Computed values

Compound & Symmetry & System & Method & Remark & Result & expt. \\
\hline
Bi2O2Se & I4/mmm, #139 & - & PBE0 & - & calculated bandgap energy 1.75 eV & - \\
trirutile-type Li2MoF6 & P42/mnm, #136 & - & HSE06 & - & calculated bandgap energy 2.19 eV & - \\
CsRb3Cd4Cl12 & P-62c, #190 & non-spin-polarized & r²SCAN+rVV10 & - & volume 28.0 Å³ per atom & - \\
Y6C2NSe3 & C2/m, #12 & - & r²SCAN & - & elastic constant C46 13.3 GPa & - \\
Ba2ThRuO6 & C2/m & - & HSE06 & - & calculated E_g (direct) 1.83 eV & - \\
YAcGeO5 & C2/c & - & HSE06 & - & calculated E_g (direct) 4.99 eV; calculated band gap with SOC 4.96 eV; calculated lowest direct bandgap including spin-orbit interaction 4.96 eV & - \\
Hg3S2O7 & C2/c, #15 & - & rev-vdW-DF2 & - & volume 17.4 Å³ per atom & - \\
SnGe3C2 & P3m1, #156 & (0001) biaxial strain, ε = -1.6% & PBEsol & - & min. optical phonon freq. at Γ (imag. as negative) 65.15 cm-1 & - \\
CuInSn4 & C2/c, #15 & - & r²SCAN & - & N(E_F) 0.41 per eV per atom & - \\
B-V2O5 & - & +4.5% shear, axes [001] and [010] & GW (G0W0@HSE06) & - & calculated lowest direct band-gap energy E_dir 3.040 eV & unstrained V2O5 (Pmmn): smallest direct gap 2.3 eV (powder, diffuse reflectance) \\
YAgO & Cmce, #64 & - & r²SCAN & - & CIELAB lightness 72; color coordinate a* -1; CIE 1976 b* coordinate 12; CIELAB chroma 12 & - \\
Ba2Sr5Bi3P2 & I4/mmm & - & r²SCAN+rVV10 & - & Ba 5p orbital occupancy per atom 6.0; mean energy of the filled barium 5p states measured from the Fermi level -13.60 eV; Bi 6s orbital occupancy per atom 1.9; mean energy of the filled bismuth 6s states measured from the Fermi level -9.38 eV; Bi 6p orbital occupancy per atom 4.7; mean energy of the filled bismuth 6p states measured from the Fermi level -0.73 eV & - \\
Tl3IrF7 & Cm & - & r²SCAN+rVV10 & - & enthalpy of formation -1.86 eV/atom & - \\
CaNpBr6 & C2/m, #12 & - & r²SCAN+rVV10 & - & monolayer thickness between outermost atomic centers 3.85 Å; center-to-center distance between adjacent layers in the bulk 5.83 Å; nearest atom-pair distance across the interlayer gap 3.91 Å & - \\
Ta4W4TiRu & P-1, #2 & - & LDA & doubtful: it includes the strain energy of another functional's geometry & formation energy referenced to the C2/m phases of Ta2W2Ru and Ta2W2Ti -82.45 meV/atom & - \\
ZrNbGeC & P-3m1, #164 & - & r²SCAN & - & mean Bader basin volume V_Bader of Zr 13.3 Å^3; mean Bader basin volume V_Bader of Nb 13.3 Å^3; mean Bader basin volume V_Bader of Ge 22.1 Å^3; mean Bader basin volume V_Bader of C 13.1 Å^3 & - \\